Simulation summary

β-WB [Cmcm], spin-orbit: if heavy by Eliashberg theory (on r2SCAN's linear response, with PBEsol's spin-orbit correction) → superconducting critical temperature Tc from the isotropic Eliashberg equations 6.3 K, anisotropic Eliashberg Tc with the r2SCAN functional (incl. SOC correction, if any) 6.7 K, electron-phonon interaction constant λ 0.69, Allen-Dynes logarithmic average frequency ωln (r2SCAN, any SOC correction included) 23.5 meV, linear specific heat coefficient γel (r2SCAN, incl. any SOC correction) 3.13 mJ/(mol K²), London penetration depth λL in the clean limit 36 nm [experiment: superconducting temperature 2.8 K (by magnetic measurements); WB (I41/amd): Sommerfeld coefficient 2.12 mJ/(mol K²)]